* Sc5Ga3N8 (Cmmm): PET-OMat-S (machine-learned potential) (remark: without LO-TO splitting) highest Γ-point phonon frequency 659 1/cm
* H1 P1 Sr1 Zn1 (P4/nmm): r2SCAN formation energy relative to the convex hull 48 meV per atom, crystal binding energy relative to isolated atoms 3.04 eV/atom, calculated density 4.30 g/cc
* ZrW2O8 (P213): r²SCAN, corrected for spin-orbit coupling calculated band gap 4.1 eV; vs experiment: optical gap 4.0 eV (at an unstated temperature)
* amorphous Zn55In37Sn8 oxide: r²SCAN+rVV10 (remark: a learned potential made the glass) 300 K min. thermal conductivity (Cahill-Pohl) 0.92 W/(m K), high-temperature minimum thermal conductivity (Cahill model) 1.0 W/(m K), longitudinal sound velocity vl 5.14 km s⁻¹, transverse sound velocity 2.50 km s⁻¹
* Au2 Ti1 (I4/mmm), -1.2% biaxial strain in the (100) plane: PBEsol (remark: without LO-TO splitting) highest Γ-point phonon frequency 236 1/cm
* Al1 Ga1 S1 Se2 (Cc), (0 1 0) surface, 23.0 Å film: r2SCAN calculated minimum direct band gap 2.480 eV
* Bi1 Sb3 Se4 Te2 (Cm), sheet, 3 layers: LDA (remark: doubtful: the result may owe much to the strain of another method's geometry) calculated band gap 0.5 eV
* spinel ZnRh2O4: r2SCAN dν/dP of the highest-wavenumber mode 5.0 cm-1/GPa, mode Grüneisen parameter of the highest-frequency phonon 1.63, minimum Grüneisen coefficient of vibrational modes with wavenumbers of at least 50 cm-1 -0.02, bulk modulus 201 GPa
* Ba2Au4InBi3 (P-4m2): r²SCAN+rVV10 plasma frequency 3.61 eV, root mean square (RMS) electron velocity on the Fermi surface 6.23 ×10⁵ m/s, ρ0λ product 24.6 ×10⁻¹⁶ Ω m², smallest principal plasma frequency 2.07 eV, largest principal value of ωp 4.17 eV, product of resistivity and electron mean free path along the most favourable axis 18.8 ×10⁻¹⁶ Ω m²
* C3H5N7O2 (Cc): r²SCAN+rVV10 formation energy relative to the convex hull 392 meV per atom, crystal binding energy relative to isolated atoms 4.42 eV/atom, calculated density 1.80 g/cc
* CaIrIn4 (Pmma), (001) surface, 22.3 Å film: LDA DOS near EF (about ±0.2 eV) 0.397 states/eV per atom
* GaAlN2 (P3m1): HSE06 calculated band gap 4.2 eV
* Mg14NiAlO16 (P4/mmm): r²SCAN+U shifted to the HSE06 gap calculated onset–gap separation (E_onset − E_gap) 3.04 eV, direct absorption edge (α = 10 μm⁻¹) 6.42 eV, direct absorption coefficient at 589 nm 0.034 per μm, ideal solar conversion efficiency of a 0.5 micron thick PV cell without phonon-assisted absorption 1.7 %
* C8H8O2Se (P-1): r²SCAN+rVV10 average Bader charge of C 0.14 e, average Bader charge of H 0.04 e, average Bader charge of O -1.12 e, average Bader charge of Se 0.81 e
* Rh3 V1 Zr2 (Immm): PET-OMat-S (machine-learned potential) ΔHf -0.6 eV/atom
* AmCl3·6H2O (P2/c): r²SCAN+rVV10 magnetic moment at the Am site 5.53 Bohr magnetons